Formula & Symmetry & System & experimental value & Theory & Remark & Result \\
\hline
monolayer α-In2Se3 (octahedral In down) on Au(100) & - & - & - & r2SCAN+rVV10 with HSE06 band edges & this method failed a lab check: a barrier's change between two contacts, against spectra & E_c − E_F at the interface -0.437 eV; E_F − E_v at the interface 1.97 eV \\
Sr₃Ga₂As₄ & C2/c & (001) facet, terminated by a half layer of Sr over GaAs, from the bulk band edges & - & r2SCAN+rVV10 & - & valence band maximum below the vacuum level 3.54 eV \\
Zr2NbPd & P4/mmm & (101) surface, ending in Nb over Zr & - & r2SCAN & - & WF 3.56 eV \\
Mg₂LiY & P4/mmm & 2/2 SL & - & PBEsol & - & cell volume per atom 23.8 Å^3/atom \\
zirconium diphosphide & Pnma & electrons in the conduction band & - & r2SCAN+SOC & The undoped crystal's own electrons and holes change the coefficient by 10 μV/K or more up to 10²¹ per cm³ at 300 K, up to 10²¹ at 600 K and up to 10²¹ at 900 K, and the second set's often at heavier doping and lower temperature too. Those values hang on the overlap, and on giving electrons and holes the same relaxation time. r2SCAN can close a real gap. HSE06 gives these bands no gap & Seebeck coefficient at 300 K and a carrier concentration of 1e+21 cm⁻³ -8 uV/K \\
sodium aluminate & P4₁2₁2 & - & - & r2SCAN & - & F_vib including zero-point energy at 50 K 76 meV per atom; F_vib including zero-point energy at 100 K 74 meV per atom; F_vib including zero-point energy at 200 K 66 meV per atom; F_vib including zero-point energy at 298 K 51 meV per atom; F_vib including zero-point energy at 600 K -29 meV per atom; F_vib including zero-point energy at 1000 K -189 meV per atom \\
defect chalcopyrite cadmium indium telluride & I4̄ & - & band gap 1.26 eV & HSEsol & - & calculated bandgap energy 1.65 eV \\
Zr₂IBr₅ & Amm2 & - & - & HSE06 & - & calculated bandgap energy 0.84 eV \\
HfRhCu2 & I4/mmm & - & - & r2SCAN & - & stiffness coefficient c11 256 GPa; stiffness coefficient c12 177 GPa; stiffness coefficient c13 136 GPa; stiffness coefficient c33 227 GPa; stiffness coefficient c44 98.4 GPa; stiffness coefficient c66 37.5 GPa \\
Rb₂MnS₂ & Ibam & - & - & HSE06 & - & clamped-ion dielectric permittivity ε(∞) 3.55; refractive index (RI) 1.89; birefringence Δn 0.150; sub-bandgap reflectance 0.094; electronic polarizability 15.8 Å³ per formula unit \\
RbRuO4 & I41/a & - & - & r2SCAN shifted to the HSE06 gap & - & calculated offset of the absorption onset above the band gap 0.14 eV; direct optical absorption onset E_onset at 10 μm⁻¹ 1.77 eV; absorption coefficient at 589 nm from direct transitions 1.7 per μm; ideal solar cell efficiency for a 0.5 μm thick absorber with direct absorption only 8.4 % \\
Ag₈Cu₈Hg₇MnGe₈S₃₂ & I4̄ & - & - & r2SCAN & - & cell volume per atom 21.3 Å^3/atom \\